DFT results

At the r²SCAN level, Ca3GaO in #221 shows a lattice constant a of 4.769 angstrom, a mass density of 3.153 g/cc, a nearest-neighbor distance averaged over all atoms of 2.582 angstrom and a mean Ga–neighbor distance (12 nearest neighbors) of 3.372 angstrom.
According to r²SCAN with HSE06 band edges, interstitial H in pyrochlore Y2Ge2O7 in Fd-3m has an ε(-1/+1) − Ev of 4.14 eV and an Ec − ε(-1/+1) of 1.05 eV.
According to r²SCAN with spin–orbit coupling, Co5Ni in #189 has a m_orb(Ni) for M ∥ c of 0.045 μB and a μ_orb of Ni (spins ∥ a) of 0.037 μB.
According to r²SCAN, Pd2PtZn in #123 has a magnitude of CQ(Zn) of 3.34 MHz and a highest NQR transition frequency for Zn of 1.00 MHz.
According to HSE06 with spin–orbit coupling, holes in Hg3BeTe4 in #215 has a Seebeck coefficient α for a doping density of 1e+18/cm³ at 300 K of 491 μV K⁻¹, a Seebeck coefficient α for a doping density of 1e+19/cm³ at 300 K of 295 μV K⁻¹, a Seebeck coefficient α for a doping density of 1e+20/cm³ at 300 K of 118 μV K⁻¹ and a Seebeck coefficient α for a doping density of 1e+21/cm³ at 300 K of 30 μV K⁻¹.
According to r²SCAN+rVV10, Au2SiS3 in Cmc21 (remark: has imaginary modes) has a lowest phonon frequency ω_min (imaginary shown as negative) of -22 cm⁻¹, a maximum phonon frequency of 559 cm⁻¹ and a maximum ωLO(Γ) of 559 cm⁻¹.
According to r²SCAN+rVV10, La3YP4 in Cmmm has an interband part of Im ε(ω) at a photon energy of 0.5 eV of 8.9, an interband part of Im ε(ω) at a photon energy of 0.75 eV of 10, an interband part of Im ε(ω) at a photon energy of 1 eV of 9.5, an interband part of Im ε(ω) at a photon energy of 1.25 eV of 8.7, an interband part of Im ε(ω) at a photon energy of 1.5 eV of 8.3 and an interband part of Im ε(ω) at a photon energy of 2 eV of 8.5.
According to r²SCAN+rVV10, NaLiPaBr6 in #163 has a Pa 6d PDOS per atom integrated over occupied states of 2.2, a Pa 5f PDOS per atom integrated over occupied states of 1.8, a centroid of the occupied Pa 5f PDOS (E_VBM = 0) of -1.29 eV, a Br 4p PDOS per atom integrated over occupied states of 5.4 and a centroid of the occupied Br 4p PDOS (E_VBM = 0) of -3.40 eV.
At the evGW0@r²SCAN level, HfSSe in #156 (at p = 4 GPa) shows a calculated lowest direct bandgap of 2.022 eV.
At the PBEsol level, PrNiAs2 in #129 (remark: 4f moments left out) shows a total magnetic moment per atom of 0.00 Bohr magnetons per atom.
At the r²SCAN level, CoPd in #164 (remark: the magnetic order is undecided) shows a total magnetic moment per atom of 1.14 Bohr magnetons per atom. In experiments on CoPd (alloy, Fm-3m), the saturation moment per atom is 1.165 μB (magnetic induction).
At the r²SCAN+rVV10 level, Na2CaNpBr8 in #10 shows a μ0M of 0.091 T.
According to r²SCAN, LaRhAl in #62 has a mass density of 7.09 g/cc, an energy relative to competing phases of -14 meV per atom, a cohesion energy of 5.19 eV per atom and a density of states at the Fermi energy of 0.54 per eV per atom.
At the MACE-MPA-0+D3(BJ) (machine-learned potential) level, KCdPO4 in #82 shows a minimum optical phonon frequency ω_min at the Γ point (imaginary modes negative) of 43.67 cm⁻¹.
According to HSE06, a neutral O vacancy (next to 2 Sn) in Ba4CaSn3O12 in #229 (40-atom simulation cell, with respect to the elemental phases) (remark: doubtful: it includes the strain energy of another functional's geometry) has a formation enthalpy of -2.17 eV.
According to HSE06, CsKTeSe in #156 (uniaxial strain ∥ [11-20]: -1.2%) has a calculated band gap Eg of 1.53 eV.
At the r²SCAN+U level, NaCu2UBr8 in P-1 shows a valence-band separation Ev1 − Ev2 within the VBM spin channel of 0.09 eV.
At the r²SCAN level, BaGdGe2 in #63 shows a near-Fermi-level density of states (DOS, window half-width ≈ 0.2 eV) of 0.321 states/eV per atom, a spin polarisation near the Fermi level of 13.79 % and a largest on-site spin moment of 7.241 μB.
According to PBEsol, CsK2TlCl4 in P2/m has a longitudinal wave speed cL in a polycrystal of 2.920 km/s, an aggregate shear-wave velocity VS of 1.558 km/s and a Debye temperature ΘD from the average sound velocity of 161.1 K.
According to GAM, K2Li2ThS4 in #12 has a harmonic mean of the directional hole effective masses of 3.826 m_0.
At the HSE06 level, NaCdPS4 in I-4 shows a calculated band gap Eg of 4.01 eV.
At the HSE06 level, Cs2PdI2Cl4 (1 0 0) in #139 (film 8.0 angstroms in thickness) shows a nearest-neighbor distance averaged over all atoms of 2.670 angstrom, a slab thickness between the outermost nuclei of 6.751 angstrom and a smallest interatomic separation of 2.301 angstrom.
At the optB88-vdW level, cubic perovskite BaNbO3 in #221 (at p = 6 GPa) shows a near-Fermi-level density of states (DOS, window half-width ≈ 0.2 eV) of 0.246 states/eV per atom.
At the r²SCAN level, Fe15Co in #221 shows a maximum phonon frequency of 310 cm⁻¹, a DOS-weighted average phonon frequency ωav of 220 cm⁻¹, a Debye temperature θD from the average phonon frequency of 422 K, a maximum phonon gap of 0 cm⁻¹, an E_ZPE of 41.0 meV per atom and a specific heat at constant volume at 298 K of 0.403 J/g·K.
At the r²SCAN+rVV10 level, BaMgSnSb2 in Cmc21 shows an onset of interband transitions of 0.54 eV, a solar-weighted absorptance of an optically thick sample of 51 %, a luminous transmittance of a 10 nm thick film of 28 %, a width of the hyperbolic region of 0.00 eV and a mean interband ε″ (800–2500 nm) of 17.
According to r²SCAN+rVV10 shifted to the HSE06 gap, Ba3Al2P4 in #62 has a RI at 589 nm (along a) of 3.30, an index of refraction for b-polarized light (589 nm) of 3.26 and a c-axis refractive index at 589 nm of 3.17.
According to HSE06, the (10-11) surface of Ba2TeSe in R-3m (ending in half a plane of Se over Ba, from the bulk band edges) has a surface ionization potential (IP) of 5.17 eV.
At the r²SCAN level, Y2InSn in #38 (remark: metallic, and in good metals electrons carry most of the heat) shows a κe (Wiedemann–Franz, 300 K) of 20 W/mK, a K/μ of 1.67, a P-wave velocity VP of 4.42 km/s, a speed of sound (transverse waves) of 2.55 km/s, an average sound velocity of 2.83 km/s, a Debye temperature TD of 278 K and a lower limit of lattice thermal conductivity of 0.58 W/mK.
At the PET-MAD-S 1.6 (machine-learned potential) level, SrTaIr in #129 shows a minimum optical phonon frequency ω_min at the Γ point (imaginary modes negative) of 75.72 cm⁻¹.
At the r²SCAN level, Hf4TiC5 in I4/m shows an interband part of Im ε(ω) at a photon energy of 3 eV of 12 and an interband part of Im ε(ω) at a photon energy of 5 eV of 8.4.
At the r²SCAN level, L12 VPt3 shows a lattice constant a of 3.899 angstrom, a mass density of 17.83 g/cc and a nearest-neighbor distance averaged over all atoms of 2.757 angstrom. When it is measured, a = 3.87 Å (diffraction).
According to PBEsol, Cd4HgS4Se in #160 has an average volume per atom of 25.5 Å3/atom.